{"formula": "monoclinic CaZn3F8", "sg": "Cm", "case": "(010) slab, top layer CaZn3F8, then CaZn3F8, from the bulk band edges", "xc": "HSE06", "valence band maximum below the vacuum level [eV]": 8.85}
{"formula": "P4/nmm BaHBr(101) on F-43m ZnSe(110)", "xc": "r2SCAN+rVV10", "work of separation per unit area [J/m²]": 0.45, "closest atomic contact across the interface [Å]": 1.69, "interface dipole potential [eV]": -0.97}
{"formula": "tetragonal Ba2Nb5O9(001) deposited on cubic BAs(100)", "xc": "r2SCAN+rVV10", "closest atomic contact across the interface [Å]": 3.01, "interface dipole potential [eV]": -3.77}
{"formula": "orthorhombic AuSnSb2", "sg": "Cmmm", "xc": "r2SCAN+rVV10", "L*": 95, "CIELAB red-green coordinate a*": 0.00, "colour coordinate b*": 1, "C*": 1}
{"formula": "monoclinic Fe5SiN6", "sg": "C2", "case": "(310) slab", "xc": "r2SCAN", "surface energy γ [J/m²]": 1.74}
{"formula": "trigonal NiGeTeO6", "sg": "P-31c", "xc": "r2SCAN+DMFT at 600 K with no U on the anions, paramagnetic, at long wavelengths", "DMFT refractive index n in the long-wavelength limit": 2.03}
{"formula": "rhombohedral Sr3Sc4O9", "sg": "R3", "xc": "r2SCAN", "elongation of the Wulff shape": 1.06, "sphericity of the Wulff shape": 0.91}
{"formula": "SnP2Se3S3", "sg": "R3", "xc": "HSE06+SOC", "900 K thermoelectric power (TEP) without doping [μV/K]": -212}
{"formula": "trigonal Ta4CN", "sg": "P-3m1", "xc": "r2SCAN", "bulk elastic modulus [GPa]": 281}
{"formula": "tetragonal La2Rh4CuP3", "sg": "P-4m2", "xc": "r2SCAN", "plasma frequency ω_p [eV]": 3.05, "Fermi velocity v_F (rms) [×10⁵ m/s]": 3.83, "ρ_0 × λ [×10⁻¹⁶ Ω m²]": 21.7, "smallest intraband plasma frequency [eV]": 1.98, "largest principal plasma frequency [eV]": 3.46, "product of resistivity and electron mean free path along the most favourable axis [×10⁻¹⁶ Ω m²]": 16.6}
{"formula": "tetragonal Ni2ZnGa", "sg": "P4/mmm", "xc": "r2SCAN", "electric field gradient (EFG) V_zz at nickel nuclei [×10²¹ V/m²]": -2.19, "EFG asymmetry parameter η at the Ni site": 0.23, "magnitude of the Ni quadrupole coupling constant [MHz]": 8.56, "highest-frequency Ni NQR line [MHz]": 4.32, "electric field gradient (EFG) V_zz at zinc nuclei [×10²¹ V/m²]": -2.10, "EFG asymmetry parameter η at the Zn site": 0.00}
{"formula": "monoclinic Mg3In2Sn3", "sg": "C2", "xc": "r2SCAN", "interband imaginary permittivity ε″ at 0.5 eV": 161, "interband imaginary permittivity ε″ at 0.75 eV": 123, "interband imaginary permittivity ε″ at 1 eV": 85, "interband imaginary permittivity ε″ at 1.25 eV": 63, "interband imaginary permittivity ε″ at 1.5 eV": 44, "interband imaginary permittivity ε″ at 2 eV": 25}
{"formula": "stannite Cu2BeSnS4", "case": "tin-on-copper antisite (Sn_Cu), under the most favorable growth conditions for the defect", "xc": "r2SCAN with HSE06 band edges", "remark": "further charges may be stable", "formation energy at the VBM for charge state +3 [eV]": 1.39, "formation energy at the VBM for charge state +2 [eV]": 1.50, "formation energy at the VBM for charge state +1 [eV]": 1.79, "formation energy at the VBM for charge state 0 [eV]": 2.92}
{"formula": "monoclinic CsRb2BiBr6", "sg": "P21/c", "xc": "r2SCAN+rVV10", "mean Bader atomic volume of cesium [Å3]": 39.6, "mean Bader atomic volume of rubidium [Å3]": 29.6, "mean Bader atomic volume of bismuth [Å3]": 21.9, "mean Bader atomic volume of bromine [Å3]": 44.1}
{"formula": "monoclinic ZnNi3(P2O7)2", "sg": "P21/c", "xc": "r2SCAN+U", "valence-band hole effective mass at an angle of 2° to c [m_0]": 9.8, "b-axis hole effective mass [m_0]": 20, "m_h at 2° to the (100) plane normal [m_0]": 25}
{"formula": "monoclinic V2W2Mo3", "sg": "C2/m", "xc": "r2SCAN", "energy width ΔE of the hyperbolic window [eV]": 0.00, "average imaginary part of the interband relative permittivity (800–2500 nm)": 40}
{"formula": "trigonal KCoAu3(CN)6", "sg": "P312", "xc": "HSE06", "electronic contribution to the dielectric constant": 3.34, "refractive index (RI)": 1.83, "linear birefringence": 0.001, "below-bandgap Fresnel reflectance": 0.086, "electronic polarizability volume [Å³ per formula unit]": 32.6}
{"formula": "ScMnPd14", "sg": "P4/mmm", "xc": "r2SCAN", "avg. Bader charge (Sc) [e]": 1.66, "avg. Bader charge (Mn) [e]": 0.98, "avg. Bader charge (Pd) [e]": -0.19}
{"formula": "monoclinic Bi2Te3", "sg": "C2/m", "xc": "r2SCAN", "electronic contribution to the dielectric constant": 23.59, "measured": "Bi2Te3 (R-3m): electronic permittivity 50 (single crystal, along c, infrared optics)"}
{"formula": "monoclinic Ba2CaSnSe4", "sg": "P2/m", "case": "neutral selenium vacancy defect (Vac_Se), 2n site at (0.27, 0.5, 0.25), Se-rich conditions", "xc": "r2SCAN+rVV10", "ΔE_f [eV]": 3.75}
{"formula": "RbCu2VS4", "sg": "Ama2", "case": "N on S's site, site 4b at 0.25 0.3 0.51, in the growth that favours it most", "xc": "r2SCAN with HSE06 band edges", "formation energy for E_F in the middle of the band gap [eV]": 1.94}
{"formula": "orthorhombic BaYCuTe2Se", "sg": "Cmcm", "case": "copper vacancy defect (Vac_Cu), under the most favorable growth conditions for the defect", "xc": "r2SCAN+rVV10 with HSE06 band edges", "formation energy at the VBM for charge state +1 [eV]": 0.99, "formation energy at the VBM for charge state 0 [eV]": 0.78, "formation energy at the VBM for charge state -1 [eV]": 0.81}
{"formula": "monoclinic PbHgS2", "sg": "P21/m", "xc": "GLLB-SC", "direction-averaged hole mass m_h (harmonic mean) [m_0]": 0.891}
{"formula": "Cu3AlNi2O6", "sg": "C2/m", "xc": "PBEsol", "remark": "doubtful: it relaxed to a cell whose proportions differ from the given one's by over 8%", "DOS within ~0.4 eV of E_F [states/eV per atom]": 0.380, "spin polarization around the Fermi energy [%]": 80.77, "Voigt–Reuss–Hill shear modulus [GPa]": 51.63, "Young's modulus (Voigt–Reuss–Hill average) [GPa]": 141.3, "highest Gamma-point phonon wavenumber of the calculated cell [1/cm]": 685.2, "largest on-site spin moment [μB]": 0.806}